r²SCAN+rVV10 run on K2AuBi (Cmcm) finished: gap slope with pressure = 7.8 meV/GPa, calculated gap slope with log volume = -0.14 eV, calculated least direct gap slope with log volume = -0.04 eV, hydrostatic bulk modulus = 17.7 GPa
HSE run on K₂NaH₂F (Cm), (001)-plane biaxial strain: +2.4% finished: calculated band gap = 4.25 eV
HSE12s+SOC run on In₂Ga₃PSb₄(112̄0) (R3m), 8.7 Å thin film finished: surface ionization energy = 5.00 eV
HSE06+D3 run on CdI2-type silicon(IV) sulfide, +0.5% uniaxial strain parallel to [112̄0] finished: volume = 18.3 Å³ per atom [measured: unstrained SiS2 (I-42d): volume 21.34 Å³/atom (diffraction)]
HSE run on BiAs2InSe2Te4 (Pm), -3% biaxial strain in the (001) plane finished: calculated smallest direct gap = 0.388 eV
r²SCAN + SOC run on Ag₂InF₅ (Cmcm) (remark: The undoped crystal's own electrons and holes change the coefficient by 10 μV/K or more up to 10¹⁸ per cm³ at 900 K, and the second set's often at heavier doping and lower temperature too. Those values hang on the gap, and on giving electrons and holes the same relaxation time. r2SCAN usually makes a gap too narrow. HSE06 gives these bands a gap of 2.95 eV; The holes are so heavy that they may hop rather than move in bands, which the calculation assumes) finished: undoped Seebeck coefficient (900 K) = -786 μV/K
r²SCAN run on MgReF₆ (R3̄) finished: site moments (Re) = 1.49 μB, site moments (F) = 0.07 μB
r²SCAN+rVV10 run on Al2Te5 (C2/m), at 300 K finished: median free path (heat carriers) = 21 nm, median speed (heat carriers) = 1.5 km/s, median lifetime (heat carriers) = 15 ps
r²SCAN+rVV10 run on La4RhPtBr2 (P2/m) finished: interband ε2 (0.5 eV) = 27, interband ε2 (0.75 eV) = 24, interband ε2 (1 eV) = 18, interband ε2 (1.25 eV) = 11, interband ε2 (1.5 eV) = 13, interband ε2 (2 eV) = 6.1
r²SCAN+rVV10 run on C₂₄H₃₂N₁₀NiO₁₀ (P1̄) finished: net moment = 0.03 μB per atom
r²SCAN run on Ca₂Ru₂As₂N (C2/m) finished: width of hyperbolic range = 0.00 eV, mean interband ε2 from 800 to 2500 nm = 22
r²SCAN+rVV10 run on Mo(100)/hexagonal GaN(101̄0) (remark: this method failed a lab check: work of separation) finished: work of separation = 2.98 J/m²
r²SCAN+U+rVV10 shifted to the HSE06 gap run on V6O5F19 (P1) finished: refractive index at long wavelengths = 1.84, electronic permittivity = 3.38, refractive index at 589 nm = 1.88, birefringence at long wavelengths = 0.076, birefringence at 589 nm = 0.085, Abbe number = 25
GGA-PBEsol run on YNi₃P₃ (I4/mmm) finished: net moment = 0.00 μB per atom
r²SCAN run on ZrRh₃B (Pm3̄m) finished: shear modulus = 106 GPa, Young's modulus = 276 GPa, Poisson ratio = 0.31, density = 9.82 g/cm³, hydrostatic bulk modulus = 236 GPa, universal anisotropy index = 0.24
r²SCAN run on YScAs (P4/nmm) finished: site moments (Y) = -0.06 μB, site moments (Sc) = 0.25 μB